First-principles data

At the r2SCAN+rVV10 level, AlNaTe2 in #15 shows a density of 4.23 g/cm³ and a cohesive energy of 3.28 eV/atom. At the r²SCAN level, MnLiTe2 in #156 shows a density of 4.32 g/cm³, a cohesive energy of 2.91 eV/atom and a states at Fermi level of 0.463 per eV per atom. According to r2SCAN+rVV10, Rb5I4Br in #187 has a formation energy of -1.75 eV/atom. According to r2SCAN+rVV10, TlSbSe2 in #11 has a volume of 28.1 Å³/atom. As measured, TlSbSe2 (Cmmm) has a volume of 28.21 Å³/atom (diffraction). At the GGA-PBEsol level, aluminum arsenide (AlAs) (uniaxial strain ∥ [001]: +1.6%) (remark: without LO-TO splitting) shows a highest zone-center phonon frequency of 353 cm-1. Measurements on unstrained AlAs (zinc blende, F-43m) find a highest zone-centre phonon of 363 cm⁻¹ (Raman). At the r2SCAN+U level, CrRbF6 in #148 (remark: the magnetic order is undecided) shows a net magnetic moment of 0.12 μB/atom. At the r2SCAN+U level, Ti6O11 in #6 shows a volume of 11.9 Å³/atom. Measurements on Ti6O11 (P-1) find a volume of 10.57 Å³/atom (diffraction). According to HSE, TlLuO2 in R-3m has a theoretical band gap of 1.93 eV. According to r2SCAN+rVV10, Au2Hg3S4 in #2 has a volume of 25.9 Å³/atom. According to r²SCAN, Cu4CsSeS2 in #123 has a density of 5.63 g/cm³, an energy above competing phases of 10 meV/atom, a cohesive energy of 3.60 eV/atom and a states at Fermi level of 0.40 per eV per atom. According to HSE, KAg2SI in Fmm2 has a theoretical least direct gap of 2.00 eV. At the r²SCAN level, copper germanate (CuGeO3) in #62 shows a density of 5.74 g/cm³ and a cohesive energy of 4.52 eV/atom. Experiment gives CuGeO3 (Pmma) a density of 5.11 g/cm³. According to HSE, thorium titanate (ThTi2O6) in #162 has a formation energy of -3.47 eV/atom. In the lab, ThTi2O6 (brannerite, C2/m) shows a formation enthalpy of -3095 kJ/mol, or -3.5642 eV/atom (drop solution calorimetry). At the the Bethe-Salpeter equation (on r2SCAN's bands) level, perovskite potassium zinc fluoride shows a binding energy of the lowest singlet exciton by the Bethe-Salpeter equation of 1.859 eV, a separation of the lowest singlet from the first that isn't dark of 215 meV and a height of the lowest singlet exciton above the lowest triplet of 630.5 meV. According to GGA-PBEsol, La3Ca in #221 has a longitudinal speed of sound in a polycrystal of 2.936 km/s, a transverse speed of sound in a polycrystal of 1.670 km/s and an elastic Debye temperature of 168.3 K. According to r2SCAN+U+rVV10, cesium chromium trichloride (CsCrCl3) in #63 has a net magnetic moment of 0.00 μB/atom. According to r²SCAN, Sc3SbO7 in #167 has a formation energy of -3.00 eV/atom. According to r2SCAN with spin-orbit coupling, Li2HgI4 in P-4m2 has a share of the conduction edge's spins on one axis in r2SCAN of 50 %, a spin splitting at the conduction edge in r2SCAN of 23 meV, a spin splitting at the valence edge in r2SCAN of 23 meV and a linear coefficient of the conduction edge's spin splitting in r2SCAN of 0.45 eV Å. According to r²SCAN, SrPd2Tl2 in I4/mmm has a formation energy of -0.41 eV/atom. According to GGA-PBE, CuGd3S5 in #36 has a volume of 20.9 Å³/atom. At the PET-OMAD-S (machine-learned potential) level, aluminum nitride (AlN) (ε_biax = +4.5% in the (0001) plane, all other strains zero) shows an energy relative to the unstrained cell of 59.84 meV/atom and a mean in-plane stress, positive in tension of 18.47 GPa. According to PET-OMat-S (machine-learned potential), NaHgCl2 in P4/mmm has a shear modulus (Hill average) of 4.89 GPa, a Young's modulus (Hill average) of 13.83 GPa, an elastic constant C11 of 34.80 GPa, an elastic constant C12 of 18.24 GPa, an elastic constant C13 of 25.57 GPa and an elastic constant C33 of 37.78 GPa. At the GGA-PBEsol level, NbCo2Al in P4/mmm shows an elastic Debye temperature of 509.6 K. At the PBE+D3(BJ) level, a sheet of NbSSe in R3m (3 layers) shows a cleavage energy of 0.59 J/m2.